Simulation summary

Crystal, Symmetry, Case, Method, Remark, Result, experiment
Rb2CrCl5·H2O, Pnma, -, r2SCAN+U, -, Rb 4p orbital occupancy per atom 6.0; band center ε_4p − E_VBM of occupied Rb states -8.46 eV; Cr 3d orbital occupancy per atom 4.2; band center ε_3d − E_VBM of occupied Cr states -1.64 eV; O 2p orbital occupancy per atom 5.0; band center ε_2p − E_VBM of occupied O states -5.07 eV, -
Ga₂AlB₂N₅, R3m, -, r2SCAN, -, E_form -0.75 eV atom⁻¹, -
BaLaMnN₄, P2₁/m, -, r2SCAN, -, La quadrupolar coupling constant C_Q (absolute value) 52.8 MHz; highest-frequency La NQR line 10.4 MHz; electric field gradient V_zz at Mn -1.87 ×10²¹ V/m²; quadrupole asymmetry parameter for manganese 0.08; Mn quadrupolar coupling constant C_Q (absolute value) 14.9 MHz; highest-frequency Mn NQR line 4.46 MHz, -
AuAlCr₄S₈, F-43m, at a temperature of 300 K, r2SCAN, -, frequency below which phonons contribute 50% of κ_L 72 cm-1; frequency below which phonons contribute 90% of κ_L 213 cm-1, -
Ni₂O(SO₄), C2/m, at a temperature of 300 K, r2SCAN+U, -, median speed of heat-carrying phonons 3.0 km s⁻¹; median phonon lifetime (heat-carrying modes) 3.3 ps, -
ordered BaTe₀.₇₅Se₀.₂₅, Cmmm, positive charge carriers (holes), HSE06 + spin-orbit coupling, -, peak τ-scaled power factor σS²/τ at room temperature 6.5 ×10¹⁰ W/(m K² s); peak τ-scaled power factor σS²/τ at 600 K 20 ×10¹⁰ W/(m K² s); peak τ-scaled power factor σS²/τ at 900 K 34 ×10¹⁰ W/(m K² s), -
GeAsTe₂, Pmmm, -, r2SCAN+rVV10, -, E_form 0.07 eV atom⁻¹, -
V₄PdIn, Cmmm, -, r2SCAN, -, computed E_gap 0.00 eV, -
Li₂Ni₃TeO₈, C2/m, -, r2SCAN+U, -, electric field gradient V_zz at Li 0.027 ×10²¹ V/m²; quadrupole asymmetry parameter for lithium 0.76; Li quadrupolar coupling constant C_Q (absolute value) 0.026 MHz; highest-frequency Li NQR line 0.014 MHz; electric field gradient V_zz at Te -5.60 ×10²¹ V/m²; quadrupole asymmetry parameter for tellurium 0.37, -
La₃(SeO₃)₄F, P6₃mc, -, r2SCAN, -, nearest-neighbour Se–O distance 1.70 Å; nearest-neighbour La–F distance 2.45 Å, -
PdZn₂Al₆, Immm, -, r2SCAN, -, interband part of Im ε(ω) at a photon energy of 3 eV 25; interband part of Im ε(ω) at a photon energy of 5 eV 4.8, -
half-Heusler YNiBi, F-43m, -2% biaxial strain in the (001) plane, PBEsol, -, V/N 21.1 Å3/atom, -
"a-ZnO-In₂O₃-Ga₂O₃ (23.5 mol% In₂O₃ and 10.7 mol% Ga₂O₃, balance ZnO)", -, -, r2SCAN+rVV10, a learned potential made the glass; this method failed its lab check; its conductivities tend to be low, κ_AF(100 K) 0.465 W/m-K; κ_AF(150 K) 0.601 W/m-K; κ_AF(200 K) 0.692 W/m-K; κ_AF(250 K) 0.754 W/m-K; κ_AF(400 K) 0.846 W/m-K; κ_AF(500 K) 0.873 W/m-K, -
AuVS₂, R-3m, -, r2SCAN, -, V/N 18.9 Å3/atom, AuVS2 (P63/mmc): volume 16.49 Å³/atom (diffraction)
RbBe₂P₃O₁₀, C2/c, at a temperature of 600 K, r2SCAN, -, lattice thermal conductivity κ_L of an individual 100 nm crystallite along the a axis 2.0 W/m-K; b-axis lattice thermal conductivity of a single 100 nm grain 1.4 W/m-K; phonon thermal conductivity in the c direction inside one 100 nm grain 1.2 W/m-K, -
gamma-Ge3N4, Fd-3m, on the r2SCAN structure, HLE17, -, computed E_gap 2.32 eV, -
TiAlCu3, R3m, -, MACE-MPA-0 (machine-learned potential), -, bulk modulus B_0 122 GPa, -
Rb₂NaTl₃Br₆, C2/m, -, r2SCAN+rVV10, -, CBM effective mass 0.45 m_0, -
MoTeS/PtSSe bilayer, -, -, r2SCAN+rVV10, -, E_b 16.44 meV/Å²; interlayer distance d 3.357 Å; interfacial dipole shift 0.135 eV, -
LaHfF₇, P2₁, -, HSE06, -, electronic part of the relative permittivity (ε_el) 2.10; refractive index n 1.45; birefringence 0.008; sub-bandgap reflectance 0.034; electronic polarisability 9.99 Å³ per formula unit, -
aluminum tantalate, Pnc2, -, r2SCAN, -, Al-projected ⟨ω_ph⟩ 380 cm-1; Ta-projected ⟨ω_ph⟩ 184 cm-1; O-projected ⟨ω_ph⟩ 500 cm-1, -
Ti₂Co₃Ag₂, R3m, -, SevenNet-l3i5 (machine-learned potential), -, elastic constant C44 28.15 GPa; Voigt-Reuss-Hill Poisson ratio ν_VRH 0.388; v_L (polycrystal) 4.312 km s⁻¹; transverse wave speed c_T in a polycrystalline solid 1.844 km s⁻¹; Debye characteristic temperature from elastic data 253.7 K, -
Pd₁₂AuIn₃, P4/mmm, -, r2SCAN, -, ρλ along the worst axis 17.8 ×10⁻¹⁶ Ω m², -
iron mononitride, F-43m, at a temperature of 300 K, r2SCAN, "These force constants put the top of the spectrum at 581 cm⁻¹, where frozen waves give 616, so the fit is doubtful", third-order force as a percentage of the second-order force for classical thermal displacements 19; four-phonon percentage of the total scattering rate of heat-carrying phonons 20; wave-like tunneling share of κ_L in percent 0.00, -
La₈SiAs₃Te₄, R-3m, -, r2SCAN+rVV10, -, mean Bader charge on lanthanum atoms 1.58 e; mean Bader charge on silicon atoms -1.94 e; mean Bader charge on arsenic atoms -1.79 e; mean Bader charge on tellurium atoms -1.34 e, -
BaPt₂In₂, P4/nmm, -, r2SCAN, -, E_form -0.80 eV atom⁻¹, -
baddeleyite titanium dioxide, -, "substitutional Cl on the O site (Cl_O), 4e site, x = 0.44, y = 0.18, z = 0.65, in the growth limit that most favours the defect", r2SCAN with HSE06 band edges, further charges may be stable, defect formation energy at mid-gap 1.89 eV, -
Li₃PTeSe₃, Cm, +1.5% equibiaxial strain in (100), PBEsol, -, lowest zone-center optical phonon frequency (negative if imaginary) 34.73 cm-1; ⟨ε_∞⟩ 6.132; isotropically averaged refractive index n(λ → ∞) 2.476, -
CaRh₂GeP, I4mm, "neutral Ca vacancy (V_Ca), supercell of 25 atoms", r2SCAN, -, mean outward displacement of first-shell atoms from the defect site -0.003 Å; displacement d_max of the most displaced host atom 0.057 Å, -
CsBiHgBr₆, P312, -, HSE06, -, computed E_g (direct) 3.64 eV; computed band gap in the presence of spin-orbit coupling 3.18 eV; computed minimum direct band gap with spin-orbit coupling 3.21 eV, -
In(101)/CeO₂(111) (fluorite structure), -, -, r2SCAN+rVV10, this method failed a lab check: a work of adhesion's change between two substrates, "work of separation (WoS) 0.920 J/m^2; min(W_sep, 2γ_metal) 0.921 J/m^2; wetting angle 38.5 degrees", -
Li2CrF6, P21/c, -, r2SCAN+U, -, Li RMS displacement per axis at 0 K 0.090 Å; Cr RMS displacement per axis at 0 K 0.039 Å; F RMS displacement per axis at 0 K 0.063 Å, -